Crystal  Symmetry  System  measured  Functional  Remark  Result
Cd2(CN2)F2  P2/m, monoclinic  -  -  PBEsol, quasi-harmonic to first order, at constant pressure  -  isobaric heat capacity Cp at 300 K (PBEsol) 137.9 J/(mol K)
LiH  Fm-3m  at 20 GPa  LiH (Fm-3m) at ambient pressure: linear thermal expansion coefficient 34.8 10⁻⁶/K (298 K), heat capacity 27.9 J/(mol K) (298.15 K), standard entropy 20 J/(mol K) (298.15 K)  PBEsol  -  average linear thermal expansion coefficient at 300 K 8.007 ×10⁻⁶ K⁻¹; average Grüneisen parameter at 300 K 0.825; molar heat capacity at constant pressure and 300 K 19.850 J/(mol K); entropy at 298.15 K 11.192 J/(mol K)
LaMg2Ag2  I4/mmm, tetragonal  -  -  PET-MAD, quasi-harmonic to first order, at constant pressure (on a structure that the potential relaxed and DFT didn't)  -  heat capacity at constant pressure at 300 K by a learned potential 122.5 J/(mol K)
zinc blende ZnSe  -  under 2 GPa  ZnSe (F-43m) at ambient pressure: Grüneisen parameter 0.75 (high-temperature value, thermal expansion), heat capacity 49 J/(mol K) (300 K); ZnSe (cubic, F-43m) at ambient pressure: linear thermal expansion coefficient 7 10⁻⁶/K, standard entropy 71.1 J/(mol K) (298 K)  PBEsol  -  average linear thermal expansion coefficient at 300 K 5.364 ×10⁻⁶ K⁻¹; average Grüneisen parameter at 300 K 0.669; molar heat capacity at constant pressure and 300 K 47.20 J/(mol K); entropy at 298.15 K 71.48 J/(mol K)
NbP  I41md, tetragonal  -  -  PBEsol  -  average linear thermal expansion coefficient at 300 K 5.224 ×10⁻⁶ K⁻¹; average Grüneisen parameter at 300 K 1.377; molar heat capacity at constant pressure and 300 K 42.76 J/(mol K); entropy at 298.15 K 42.12 J/(mol K)
K2PdBr4  P4/mmm, tetragonal  -  -  PET-OMAD-S (machine-learned potential)  -  wavenumber of the lowest-lying optical phonon at the Brillouin zone centre (negative if imaginary) 47.70 1/cm; average linear thermal expansion coefficient at 300 K 48.86 ×10⁻⁶ K⁻¹; linear thermal expansion coefficient perpendicular to the c axis at 300 K 40.64 ×10⁻⁶ K⁻¹; CTE ∥ c at 300 K 65.30 ×10⁻⁶ K⁻¹; average Grüneisen parameter at 300 K 1.402; molar heat capacity at constant pressure and 300 K 180.25 J/(mol K)
Rh2Te3  R-3c  -  -  PBEsol, quasi-harmonic to first order, at constant pressure  -  isobaric heat capacity Cp at 300 K (PBEsol) 122.0 J/(mol K)
Sc4BiSb3  Pm-3m, cubic  -  -  PBEsol  -  molar heat capacity at constant pressure and 300 K 192.96 J/(mol K); entropy at 298.15 K 290.48 J/(mol K)
LiH3SO5  R3, rhombohedral  -  -  a learned potential, harmonic, on a structure that the potential relaxed and DFT didn't  -  edge ratio ν_high/ν_low of the lowest-lying vibrational band gap predicted by an ML potential (1 for a gapless spectrum) 1.52; EZP (ML potential) 159.8 meV per atom; vibrational entropy at 298 K by a learned potential 147 J/(mol K)
Ca4Al6O13  I-43m  -  -  a learned potential, harmonic, on a structure that the potential relaxed and DFT didn't  -  edge ratio ν_high/ν_low of the lowest-lying vibrational band gap predicted by an ML potential (1 for a gapless spectrum) 1.06; EZP (ML potential) 81.3 meV per atom; vibrational entropy at 298 K by a learned potential 382 J/(mol K)
CsHoZnTe3  Cmcm, orthorhombic  -  -  PBEsol, harmonic, at constant volume  -  harmonic Cv(298 K) from PBEsol 146.4 J/(mol K)
Sc3InO  Pm-3m, cubic  -  -  PBEsol, quasi-harmonic to first order, at constant pressure  -  isobaric heat capacity Cp at 300 K (PBEsol) 115.5 J/(mol K)
Ca2La2Cu4O9  C2/m, monoclinic  -  -  a learned potential, harmonic, at constant volume, on a structure that the potential relaxed and DFT didn't  -  harmonic vibrational heat capacity at T = 298 K using a machine-learning force field (MLFF) 350 J/(mol K)
Cu4Ni5O9  C2/m, monoclinic  -  -  PET-OMat, harmonic, on a structure that the potential relaxed and DFT didn't  -  edge ratio ν_high/ν_low of the lowest-lying vibrational band gap predicted by an ML potential (1 for a gapless spectrum) 1; EZP (ML potential) 55.9 meV per atom; vibrational entropy at 298 K by a learned potential 380 J/(mol K)
BaMg2As2  I4/mmm, tetragonal  element: Ba  -  a learned potential, harmonic, at constant volume, on a structure that the potential relaxed and DFT didn't  -  harmonic vibrational heat capacity at T = 298 K using a machine-learning force field (MLFF) 116.5 J/(mol K)
fcc La  Fm-3m  -  La (P63/mmc): Grüneisen parameter 1 (approximate), standard entropy 56.9 J/(mol K) (298.15 K, evaluated compilation); La (α, P63/mmc): linear thermal expansion coefficient 4.9 10⁻⁶/K (298 K)  PBEsol  doubtful  average linear thermal expansion coefficient at 300 K 3.356 ×10⁻⁶ K⁻¹; average Grüneisen parameter at 300 K 0.204; entropy at 298.15 K 59.06 J/(mol K)
ScTcRuSb  P4/nmm, tetragonal  element: Sb  -  a learned potential, harmonic, at constant volume, on a structure that the potential relaxed and DFT didn't  -  harmonic vibrational heat capacity at T = 298 K using a machine-learning force field (MLFF) 92.8 J/(mol K)
Os3Ge7  Im-3m  -  -  PBEsol, quasi-harmonic to first order, at constant pressure, with the electrons' part, if any  -  isobaric heat capacity Cp at 300 K (PBEsol) 242 J/(mol K)
NaH  Fm-3m, cubic  -  linear thermal expansion coefficient 64 10⁻⁶/K (295 K, quoted from Handbook of Physical Quantities), heat capacity 36 J/(mol K) (298 K), standard entropy 40 J/(mol K) (298.15 K, evaluated compilation)  PBE  doubtful  average linear thermal expansion coefficient at 300 K 37.47 ×10⁻⁶ K⁻¹; average Grüneisen parameter at 300 K 1.288; molar heat capacity at constant pressure and 300 K 36.14 J/(mol K); entropy at 298.15 K 38.96 J/(mol K)
LaZn2Sn2  I4/mmm, tetragonal  -  -  PBEsol, harmonic, at constant volume  -  harmonic Cv(298 K) from PBEsol 121.0 J/(mol K)
hexagonal WC  -  -  linear thermal expansion coefficient 3.84 10⁻⁶/K (295 to 673 K), linear thermal expansion coefficient 5.2 10⁻⁶/K (hexagonal, in the basal plane, 273 to 2673 K), linear thermal expansion coefficient 4.9 10⁻⁶/K (along c), heat capacity 35.7 J/(mol K) (298 K)  PBEsol  -  wavenumber of the lowest-lying optical phonon at the Brillouin zone centre (negative if imaginary) 589.5 1/cm; average linear thermal expansion coefficient at 300 K 3.424 ×10⁻⁶ K⁻¹; linear thermal expansion coefficient perpendicular to the c axis at 300 K 3.586 ×10⁻⁶ K⁻¹; CTE ∥ c at 300 K 3.101 ×10⁻⁶ K⁻¹; average Grüneisen parameter at 300 K 1.488; molar heat capacity at constant pressure and 300 K 35.18 J/(mol K)
Zr3InN4  Pm-3m, cubic  -  -  PBEsol  -  average linear thermal expansion coefficient at 300 K 7.635 ×10⁻⁶ K⁻¹; average Grüneisen parameter at 300 K 1.835; molar heat capacity at constant pressure and 300 K 166.96 J/(mol K); entropy at 298.15 K 172.64 J/(mol K)
pyrite FeS2  Pa-3  -  linear thermal expansion coefficient 9.13 10⁻⁶/K (pyrite, 313 K), Grüneisen parameter 1.47 (pyrite), heat capacity 62.17 J/(mol K) (298 K), standard entropy 52.93 J/(mol K) (298 K)  PBEsol  -  wavenumber of the lowest-lying optical phonon at the Brillouin zone centre (negative if imaginary) 222.0 1/cm; average linear thermal expansion coefficient at 300 K 7.216 ×10⁻⁶ K⁻¹; average Grüneisen parameter at 300 K 1.499; molar heat capacity at constant pressure and 300 K 60.78 J/(mol K); entropy at 298.15 K 49.77 J/(mol K)
NaCa2Al3  P63/mmc  -  -  PET-OMat, quasi-harmonic to first order, at constant pressure (on a structure that the potential relaxed and DFT didn't)  -  heat capacity at constant pressure at 300 K by a learned potential 147.6 J/(mol K)
Sm4O4Se3  Amm2, orthorhombic  -  -  self-consistent phonons (a learned potential corrected by PBEsol, on DFT's structure as the potential relaxed it when warm)  -  T_min for dynamical stability (SCPH, PBEsol-corrected MLIP) 0.0 K; static SCPH frequency of the lowest cell-doubling mode at 300 K with a PBEsol-corrected potential 16 1/cm; lowest optical phonon frequency at Γ in the static limit at 300 K from SCPH with a PBEsol-corrected interatomic potential 40 1/cm; lowest static ω_opt(Γ) if that mode is polar (SCPH, 300 K, PBEsol-corrected potential) 40 1/cm; SCPH static-limit frequency of the lowest superlattice phonon at 300 K with a potential corrected to the PBEsol level 16 1/cm; phonon entropy Sph (300 K, SCPH, PBEsol-corrected machine-learning force field) 322 J/(mol K)
SrLaNi4P4  P4/nmm, tetragonal  -  -  PBEsol, quasi-harmonic to first order, at constant pressure, with the electrons' part, if any  -  isobaric heat capacity Cp at 300 K (PBEsol) 241 J/(mol K)
CaRu2P2  I4/mmm  -  -  PET-OMAD, quasi-harmonic to first order, at constant pressure, on a structure that the potential relaxed and DFT didn't  -  heat capacity at constant pressure at 300 K by a learned potential 112.5 J/(mol K)
SrCdO2  Pmmm, orthorhombic  -  -  a learned potential, harmonic, at constant volume, on a structure that the potential relaxed and DFT didn't  -  harmonic vibrational heat capacity at T = 298 K using a machine-learning force field (MLFF) 88.0 J/(mol K)
skutterudite BaFe4Sb12  -  -  band gap 0 eV (filled skutterudite, a metal, no gap), Sommerfeld coefficient 114.9 mJ/(mol K²) (by relaxation calorimetry, on a polycrystal)  PBEsol+DMFT at 600 K with a fixed double counting, paramagnetic  -  paramagnetic DMFT band gap 0.0 eV; DFT+DMFT mass enhancement factor 1.6; electronic specific heat coefficient γ per formula unit from dynamical mean-field theory 109.4 mJ/(mol K²); DMFT local moment μ_loc (instantaneous) 1.77 μB; long-time local moment from DMFT 0.7 μB
rock salt HfN  -  -  linear thermal expansion coefficient 6.9 10⁻⁶/K (cubic B1, 273 to 1273 K), heat capacity 39.4 J/(mol K) (298.15 K), standard entropy 45.2 J/(mol K) (cubic, 298 K)  PBEsol  -  average linear thermal expansion coefficient at 300 K 6.098 ×10⁻⁶ K⁻¹; average Grüneisen parameter at 300 K 1.845; molar heat capacity at constant pressure and 300 K 40.08 J/(mol K); entropy at 298.15 K 44.22 J/(mol K)
KGe5P7  Pmc21, orthorhombic  -  -  a learned potential, harmonic, at constant volume, on a structure that the potential relaxed and DFT didn't  -  harmonic vibrational heat capacity at T = 298 K using a machine-learning force field (MLFF) 285 J/(mol K)
D022 TiAl3  -  under 1.5 GPa  TiAl3 (I4/mmm) at ambient pressure: standard entropy 92.4 J/(mol K) (powder, 298.15 K, adiabatic calorimetry)  PET-OMAD-S (machine-learned potential)  -  entropy at 298.15 K 89.08 J/(mol K)